At the r2SCAN+U ΔSCF, scaled to measurement level, CaLaAlSiN4 (space group P21) shows an estimated energy of Ce³⁺'s lowest 4f-5d absorption of 2.41 eV.

According to r2SCAN+U ΔSCF, scaled to measurement, LiSrYMg3N4 (space group Pc) has an estimated energy of Ce³⁺'s lowest 4f-5d absorption of 1.69 eV.

At the PBEsol ΔSCF, scaled to measurement level, gadolinium oxyfluoride (space group R$\bar{3}$m, rhombohedral) shows an estimated energy of Ce³⁺'s lowest 4f-5d absorption of 3.52 eV.

According to r2SCAN+U ΔSCF, scaled to measurement, Ba7AgGa5Se15 (space group P31c) has an estimated energy of Ce³⁺'s lowest 4f-5d absorption of 2.90 eV.

At the r2SCAN+U ΔSCF, scaled to measurement level, Ba$_5$B$_3$O$_9$Br (space group Pnma, orthorhombic) shows an estimated energy of Ce³⁺'s lowest 4f-5d absorption of 3.60 eV.

At the PBEsol ΔSCF, scaled to measurement level, Al$_2$Ca$_2$SrN$_4$ (space group C2, monoclinic) shows an estimated energy of Ce³⁺'s lowest 4f-5d absorption of 1.93 eV.